Computed values

- SrPt<sub>2</sub>SnGe [P4/nmm]: HLE17 density of states N(E) averaged over approximately E<sub>F</sub> ± 0.2 eV 0.462 states/eV per atom
- Ti<sub>4</sub>AlSb [C2/m]: DFT-r2SCAN density of states N(E) averaged over approximately E<sub>F</sub> ± 0.2 eV 0.821 states/eV per atom
- VNi2Si2 [P4/mbm]: LAK density of states N(E) averaged over approximately E<sub>F</sub> ± 0.2 eV 0.559 states/eV per atom
- HfTaW<sub>2</sub>C<sub>4</sub> [C2/m]: DFT-r2SCAN density of states N(E) averaged over approximately E<sub>F</sub> ± 0.2 eV 0.201 states/eV per atom
- NiB [Pnma]: DFT-r2SCAN density of states N(E) averaged over approximately E<sub>F</sub> ± 0.2 eV 0.365 states/eV per atom, energy relative to the Cmcm phase 7.70 meV per atom
- Hg3Cd2Se5 [R-3m]: DFT-HSE06 (remark: doubtful) density of states N(E) averaged over approximately E<sub>F</sub> ± 0.2 eV 0.324 states/eV per atom
- NiPd<sub>2</sub>Sn<sub>4</sub> [Cm], under biaxial strain of -1.5% in the (010) plane: DFT-HSE06 density of states N(E) averaged over approximately E<sub>F</sub> ± 0.2 eV 0.304 states/eV per atom
- WNbS<sub>3</sub>Te [P3m1]: DFT-r2SCAN density of states N(E) averaged over approximately E<sub>F</sub> ± 0.2 eV 0.493 states/eV per atom
- MnFe4Ni [Amm2]: DFT-PBEsol density of states N(E) averaged over approximately E<sub>F</sub> ± 0.2 eV 1.418 states/eV per atom, spin polarization near the Fermi level 0.73 %, Voigt–Reuss–Hill shear modulus 77.43 GPa, polycrystalline Young's modulus (Hill) 198.2 GPa, largest local spin magnetic moment μ<sub>spin</sub> 2.488 μ_B, Poisson's ratio from the Hill-averaged bulk and shear moduli 0.280
- AgPdAl<sub>2</sub> [Fm-3m]: AM05 density of states N(E) averaged over approximately E<sub>F</sub> ± 0.2 eV 0.203 states/eV per atom
- rutile-type OsO<sub>2</sub>, applied [110]–[001] shear of +5.4%: DFT-r2SCAN density of states N(E) averaged over approximately E<sub>F</sub> ± 0.2 eV 0.415 states/eV per atom, isotropically averaged Drude plasma energy 3.414 eV, direction-averaged resistivity scaling figure of merit (ρ<sub>0λ</sub>) 16.64 10⁻¹⁶ Ω m², strain energy E<sub>s</sub> 11.25 meV per atom, shear stress 6.251 GPa
- BaCoSi<sub>2</sub>(100) [Pmmn], 9.7 Å thick: rev-vdW-DF2 density of states N(E) averaged over approximately E<sub>F</sub> ± 0.2 eV 0.820 states/eV per atom
- Sc2FeRu3C2P2 [Cm], +0.8% biaxial strain in the (100) plane: vdW-DF2 density of states N(E) averaged over approximately E<sub>F</sub> ± 0.2 eV 0.413 states/eV per atom
- Ir<sub>2</sub>NiSi<sub>2</sub> [P3m1]: DFT-PBEsol density of states N(E) averaged over approximately E<sub>F</sub> ± 0.2 eV 0.700 states/eV per atom
- Au<sub>4</sub>InSb<sub>3</sub> [Cmmm], under biaxial strain of +1.5% in the (010) plane: SCAN density of states N(E) averaged over approximately E<sub>F</sub> ± 0.2 eV 0.440 states/eV per atom
- LaHfGe<sub>3</sub>(11-20) [P6<sub>3</sub>/mmc], 12.8 Å thick: DFT-r2SCAN density of states N(E) averaged over approximately E<sub>F</sub> ± 0.2 eV 0.303 states/eV per atom
- YNiSn(10-10) [P-62m], 18.7 Å thick: r2SCAN+rVV10 density of states N(E) averaged over approximately E<sub>F</sub> ± 0.2 eV 0.534 states/eV per atom
- Heusler NbCo<sub>2</sub>Al [Fm-3m], -1% [001] uniaxial strain: DFT-PBEsol density of states N(E) averaged over approximately E<sub>F</sub> ± 0.2 eV 0.403 states/eV per atom, Fermi-surface average of v<sub>F</sub> 2.856 10⁵ m/s, spin polarization near the Fermi level 36.36 %, largest local spin magnetic moment μ<sub>spin</sub> 1.026 μ_B, strain energy E<sub>s</sub> 0.851 meV per atom, uniaxial normal stress (compression negative) -2.035 GPa; vs lab value: unstrained NbCo2Al (Fm-3m): ordered moment = 0.67 μB (for Co)
- Y<sub>3</sub>InS(100) [Cmcm], 7.8 Å thick: DFT-HSE06 density of states N(E) averaged over approximately E<sub>F</sub> ± 0.2 eV 0.585 states/eV per atom
- D019 Ti<sub>3</sub>Sn: DFT-HSE06 density of states N(E) averaged over approximately E<sub>F</sub> ± 0.2 eV 0.792 states/eV per atom
- Y<sub>2</sub>Ir<sub>6</sub>B [Fm-3m], under biaxial strain of -2% in the (001) plane: DFT-HSE06 density of states N(E) averaged over approximately E<sub>F</sub> ± 0.2 eV 0.330 states/eV per atom, strain energy E<sub>s</sub> 17.65 meV per atom, mean in-plane stress σ<sub>∥</sub> (positive = tensile) -9.749 GPa
- IrAl<sub>8</sub> [I4/mmm], under biaxial strain of -0.75% in the (110) plane: TASK density of states N(E) averaged over approximately E<sub>F</sub> ± 0.2 eV 0.380 states/eV per atom
- Hf5ZrCo4 [P4/mmm], (110) surface, 4.4 Å film: DFT-r2SCAN density of states N(E) averaged over approximately E<sub>F</sub> ± 0.2 eV 0.802 states/eV per atom, largest local spin magnetic moment μ<sub>spin</sub> 0.906 μ_B
- B2 NiAl [Pm-3m]: DFT-HSE06 density of states N(E) averaged over approximately E<sub>F</sub> ± 0.2 eV 0.299 states/eV per atom, Fermi-surface average of v<sub>F</sub> 10.10 10⁵ m/s